Within an estimate of Ce³⁺'s light (PBEsol ΔSCF and a learned potential's force constants), SrLu2O4 in Pnma is found to have an estimated Stokes shift of Ce³⁺ of 0.25 eV and an estimated width of each of Ce³⁺'s two emission bands at 300 K of 213 meV.
Within an estimate of Ce³⁺'s light (r²SCAN+U ΔSCF and a learned potential's force constants), elpasolite CLYC in Fm-3m, no. 225 is found to have an estimated Stokes shift of Ce³⁺ of 0.11 eV and an estimated width of each of Ce³⁺'s two emission bands at 300 K of 134 meV.